With r²SCAN, we obtain for ordered Ti13Ta1.5Nb1.5N16 [No. 160] a formation energy from the elements of -1.78 eV per atom. Calculations on calcium zinc oxysulfide [No. 36] with r²SCAN yield a maximum Pockels coefficient r_max of 1.57 pm/V, a maximum electro-optic figure of merit n³r of 13.0 pm/V and a maximum n³r/ε with ε along the applied field of 1.47 pm/V. With r²SCAN, we obtain for olivine-type NaGdGeO4 a square root of the a-axis mean-square displacement of Ge at 298 K of 0.070 Å, an rms vibrational amplitude of Ge in the b direction at 298 K of 0.077 Å, a 298 K rms displacement ⟨u_c²⟩^(1/2) of germanium atoms of 0.070 Å, a square root of the a-axis mean-square displacement of O at 298 K of 0.092 Å, an rms vibrational amplitude of O in the b direction at 298 K of 0.096 Å and a 298 K rms displacement ⟨u_c²⟩^(1/2) of oxygen atoms of 0.089 Å. With r²SCAN, we obtain for CuFe2Rh3S8 [No. 160] a hole effective mass in the ab plane of 3.7 m_0 and a m_h* along c of 1.4 m_0. With r2SCAN+U+rVV10, we obtain for KMn2PdBr8 [No. 2] a volume of 29.0 Å3/atom. With r2SCAN+D3, we obtain for Ba2TbNbO6 [No. 87] (remark: of the electrons alone, at long wavelengths) a refraction index of 2.11 and a n_max − n_min of 0.0150. With r2SCAN+rVV10, we obtain for C26H48Cl2P2Pd [No. 1] an elastic stiffness constant C45 of 0.8 GPa, an elastic stiffness constant C46 of 0.6 GPa and an elastic stiffness constant C56 of -1.0 GPa. Calculations on La3AlTiS7 [No. 173] with r2SCAN shifted to the HSE06 gap yield a refractive index perpendicular to the c axis at 589 nm of 2.71 and a refractive index n_c at 589 nm of 1.69. With HSE06 + SOC, we obtain for holes in SrCa3O4 [Pm-3m] a maximum PF/τ at room temperature of 31 ×10¹⁰ W/(m K² s), a maximum PF/τ at 600 K of 80 ×10¹⁰ W/(m K² s) and a maximum PF/τ at 900 K of 110 ×10¹⁰ W/(m K² s). With TASK, we obtain for EuFCl [P4/nmm] (+2% uniaxial strain along [001], other dimensions held) a magnetic moment per atom of 2.33 μB/atom. With r2SCAN+U, we obtain for Na2USnCl8 [P2/m] a valence-band effective DOS at room temperature of 8.7e+19 per cm³, a separation of the two highest valence bands in the VBM spin channel of 0.68 eV and an E_VBM − E_VBM(opposite spin) of 0.04 eV. With r²SCAN, we obtain for AgCuCdSiSe4 [No. 82] a Fröhlich binding energy for holes of 16 meV and a Fröhlich binding energy for electrons of 6 meV. Calculations on AgReCl4 [No. 2] with HSE06 yield a largest unsigned sphere-projected magnetic moment among rhenium sites of 0.76 Bohr magnetons. Calculations on C5H4ClNO3S [No. 14] with r2SCAN+rVV10 yield a volume of 10.6 Å3/atom. Experiment gives it a volume of 11.09 Å³/atom (293 K, diffraction). With HSE06, we obtain for La2GeI2 [No. 164] an ε_∞ of 10.1, a refraction index of 3.18, a n_max − n_min of 1.232, a below-bandgap Fresnel reflectance of 0.272 and an electronic polarisability of 33.8 Å³ per formula unit. Calculations on In vacancy in ScInO3 [R-3] (in the growth that favours it most) with r2SCAN with HSE06 band edges (remark: further charges may be stable) yield a ΔE_f(q = +2) with the Fermi energy at the VBM of 3.17 eV, a ΔE_f(q = +1) with the Fermi energy at the VBM of 4.38 eV, a ΔE_f(q = 0) with the Fermi energy at the VBM of 6.05 eV, a ΔE_f(q = -1) with the Fermi energy at the VBM of 7.47 eV, a ΔE_f(q = -2) with the Fermi energy at the VBM of 8.70 eV and a ΔE_f(q = -3) with the Fermi energy at the VBM of 10.60 eV. With r²SCAN, we obtain for YFeB4 [No. 55] a maximum spin moment within an atomic sphere of 1.62 Bohr magnetons, a mean spin splitting ⟨ΔE_s⟩ of the filled bands (topmost 1 eV) of 0.040 eV, a mean spin splitting ⟨ΔE_s⟩ of the empty bands (lowest 1 eV) of 0.042 eV and an energy of the lowest competing magnetic order relative to the lowest altermagnetic order of 0.4 meV per magnetic atom. Calculations on Co4As3S5 [R3] with r²SCAN yield a formation energy from the elements of -0.44 eV per atom. Calculations on YbMnF6 [No. 2] with r2SCAN+U shifted to the HSE06 gap yield a photon energy at which the direct absorption coefficient reaches 1 μm⁻¹ of 3.47 eV, a calculated absorption onset relative to the band gap of 0.15 eV, a photon energy at which the direct absorption coefficient reaches 10 μm⁻¹ of 3.58 eV, an α_dir(589 nm) of 0.00 per μm and an ideal solar cell efficiency for a 0.5 μm thick absorber with direct absorption only of 1.3 %. Calculations on Ba6Te5Se [No. 12] with r2SCAN + SOC yield an undoped Seebeck coefficient at 900 K of -342 μV/K. With r²SCAN, we obtain for a (301)-oriented surface of ordered Sr0.0625Ca0.9375GeN2 [No. 82] (remark: may be polar) a surface energy γ of 1.71 J m⁻². Calculations on magnesium indium telluride [No. 82] (temperature: 300 K) with r2SCAN+rVV10 yield a κ_lat (a axis) of 2.6 W/(m·K), a κ_L,b of 2.6 W/(m·K) and a lattice thermal conductivity along the c axis of 3.2 W/(m·K). Calculations on CeRh2O5 [No. 62] with r²SCAN yield an elastic stiffness constant C44 of 72.9 GPa, an elastic stiffness constant C55 of 82.1 GPa and an elastic stiffness constant C66 of 56.3 GPa. With r²SCAN, we obtain for PdPt4S8 [No. 166] (temperature: 300 K) a median group velocity of heat-carrying phonons along the direction of highest thermal conductivity of 2.0 km/s and a median lifetime of phonons carrying heat along the best-conducting direction of 4.6 ps.